AgP₃Se₆ [C2, #5]
functional: r2SCAN with spin–orbit coupling
remark: The undoped crystal's own electrons and holes change the coefficient by 10 μV/K or more up to 10¹⁸ per cm³ at 900 K, and the second set's often at heavier doping and lower temperature too. Those values hang on the gap, and on giving electrons and holes the same relaxation time. r2SCAN usually makes a gap too narrow. HSE06 gives these bands a gap of 1.38 eV
undoped Seebeck coefficient along the best-conducting direction at 600 K: 110 uV/K
undoped Seebeck coefficient along the best-conducting direction at 900 K: 33 uV/K
Seebeck coefficient α without doping (second most conductive axis, T = 600 K): -126 uV/K
Seebeck coefficient α without doping (second most conductive axis, T = 900 K): -27 uV/K
Seebeck coeff. (intrinsic, 3rd most conductive direction, 600 K): -82 uV/K
Seebeck coeff. (intrinsic, 3rd most conductive direction, 900 K): -72 uV/K

GeB2O5 [P1]
functional: HSE06 hybrid DFT
theoretical smallest direct gap: 6.86 eV
bandgap calculated with spin–orbit coupling (SOC): 6.79 eV

In0.625Ga0.375P/AlAs0.5P0.5 on GaAs(001)
functional: HSE06 with spin–orbit coupling
electron barrier from In₀.₆₂₅Ga₀.₃₇₅P into AlAs₀.₅P₀.₅: -0.107 eV
hole barrier from In₀.₆₂₅Ga₀.₃₇₅P into AlAs₀.₅P₀.₅: 0.284 eV
theoretical band gap of In₀.₆₂₅Ga₀.₃₇₅P: 1.745 eV
theoretical band gap of AlAs₀.₅P₀.₅: 1.923 eV

Mg₄SiS₆ [Cc, #9]
functional: r2SCAN meta-GGA
remark: signs depend on the cell's orientation
r23 (ionic): -0.83 pm/V
r31 (ionic): -0.21 pm/V
r53 (ionic): -0.12 pm/V
r13 (ionic): -0.32 pm/V
r33 (ionic): 0.00 pm/V
r21 (ionic): 0.32 pm/V

MgZn₄SeTe₄ [Imm2, #44]
functional: MACE-MPA-0 (machine-learned potential)
lowest optical phonon frequency at Γ (imaginary shown as negative): 39.87 cm^-1

Er2ZnS4 [Pnma]
functional: r2SCAN meta-GGA
average QTAIM atomic volume of Er: 14.9 Å³
average QTAIM atomic volume of Zn: 13.3 Å³
average QTAIM atomic volume of S: 30.0 Å³

double perovskite Sr₂CoUO₆
functional: HSE06 hybrid DFT
max. abs. magnetic moment per Co atom (within atomic spheres): 2.63 Bohr magnetons

Au₂InBS₄ [I4̄, #82]
functional: r2SCAN meta-GGA
theoretical smallest valence-to-conduction band gap at the same k-point: 0.635 eV

zircon-type LaVO₄, fluorine replacing oxygen (F_O), growth conditions giving the lowest defect formation energy
functional: r2SCAN with HSE06 band edges
E_form at the VBM (q = +1): -2.37 eV
E_form at the VBM (q = 0): 1.06 eV

rock-salt InP, ε_biax = -0.5% in the (001) plane
functional: HSE06 hybrid DFT
volume per atom: 20.4 Å³ per atom
lab value: unstrained InP (F-43m): volume = 25.41 Å³/atom (diffraction)

MgTiNi₂Sb₂ [I4̄2d, #122]
functional: r2SCAN with spin–orbit coupling
remark: The undoped crystal's own electrons and holes change the coefficient by 10 μV/K or more up to 10¹⁹ per cm³ at 600 K and up to 10²⁰ at 900 K, and the second set's often at heavier doping and lower temperature too. Those values hang on the gap, and on giving electrons and holes the same relaxation time. HSE06 gives these bands a gap of 0.54 eV
conductivity-to-relaxation-time ratio (undoped, a direction, 300 K): 0.00059 ×10¹⁸ per Ω m s
conductivity-to-relaxation-time ratio (undoped, a direction, 600 K): 0.13 ×10¹⁸ per Ω m s
conductivity-to-relaxation-time ratio (undoped, a direction, 900 K): 1.0 ×10¹⁸ per Ω m s
intrinsic electrical conductivity in the c direction divided by the relaxation time at 300 K: 0.00032 ×10¹⁸ per Ω m s
intrinsic electrical conductivity in the c direction divided by the relaxation time at 600 K: 0.084 ×10¹⁸ per Ω m s
intrinsic electrical conductivity in the c direction divided by the relaxation time at 900 K: 0.77 ×10¹⁸ per Ω m s

SrMg₂Au₂Al₂ [R3̄m, #166]
functional: optB88-vdW
remark: doubtful: it includes the strain energy of another functional's geometry
formation enthalpy: -0.53 eV/atom

BaCaBi [P4/nmm]
functional: r2SCAN+rVV10
worst-axis ρ_0λ: 114 ×10⁻¹⁶ Ω m²
spin polarization of the current: 79 %

BiGeTe₃ [P3̄1m, #162]
functional: r2SCAN+D4
crystallographic density D_x: 6.40 g/cm³
energy above the convex hull of competing phases: -33 meV per atom

Ti₂CoIr₂AgAl₂ [P4̄m2, #115]
functional: r2SCAN meta-GGA
G: 79.3 GPa
Young's modulus E: 210 GPa
ν: 0.32
crystallographic density D_x: 10.1 g/cm³
bulk modulus −V(∂P/∂V): 195 GPa
universal anisotropy index (5G_V/G_R + K_V/K_R − 6): 1.1

HfZn₈ [I4/mmm, #139]
functional: r2SCAN meta-GGA
number of electrons in occupied 5d states per Hf atom: 4.2
E_F-referenced center of mass of the occupied Hf 5d partial DOS: -2.30 eV
number of electrons in occupied 3d states per Zn atom: 10
E_F-referenced center of mass of the occupied Zn 3d partial DOS: -7.85 eV

elpasolite Rb₂KYF₆ [Fm3̄m, #225]
functional: r2SCAN with spin–orbit coupling
r2SCAN E_g w/ SOC: 7.01 eV

YNi₂ [P6₃/mmc, #194], (101̄0)-oriented surface, ISPIN = 1
functional: r2SCAN meta-GGA
specific surface energy: 1.43 J m-2

Mg3CdAs8 [C222]
functional: r2SCAN meta-GGA
harmonic mean of the directional hole effective masses: 0.296 m_0
shear modulus (VRH average): 20.62 GPa
isotropic Young's modulus in the Voigt–Reuss–Hill (VRH) scheme: 53.43 GPa
highest phonon frequency at q = 0 for the cell used in the calculation: 295.8 cm^-1
excess enthalpy over a mechanical mixture of I4122 CdAs₂ and I4122 MgAs₂: 0.986 meV per atom
Poisson's ratio (Voigt–Reuss–Hill average): 0.295

La₃TaO₇ [Cmmm, #65]
functional: r2SCAN shifted to the HSE06 gap
optical absorption edge at 1 μm⁻¹ (direct transitions only): 5.40 eV
theoretical onset energy in excess of the band gap E_g: 0.29 eV
optical absorption edge at 10 μm⁻¹ (direct transitions only): 5.64 eV
coefficient of direct absorption for 589 nm light: 0.00 per μm
limiting efficiency of a 0.5-micrometre-thick solar cell based on the direct absorption spectrum: 0.0 %

α-CsHF₂
functional: HSE06 hybrid DFT
theoretical E_gap: 8.62 eV

C₁₆H₁₀CdN₆S₂ [P1̄, #2]
functional: r2SCAN+rVV10
second-order elastic constant C24: -3.7 GPa
second-order elastic constant C25: 4.9 GPa
second-order elastic constant C26: -9.1 GPa
second-order elastic constant C34: -6.2 GPa
second-order elastic constant C35: 3.7 GPa
second-order elastic constant C36: -4.5 GPa

MgP2 [Cmce]
functional: r2SCAN meta-GGA
phonon free energy at 50 K: 47 meV per atom
phonon free energy at 100 K: 45 meV per atom
phonon free energy at 200 K: 33 meV per atom
phonon free energy at 298 K: 12 meV per atom
phonon free energy at 600 K: -92 meV per atom
phonon free energy at 1000 K: -289 meV per atom

NiRhGaAl [Pmmm, #47]
functional: r2SCAN meta-GGA
reflectance at 450 nm: 47 %
reflectance at 550 nm: 46 %
reflectance at 633 nm: 50 %
reflectance at 650 nm: 50 %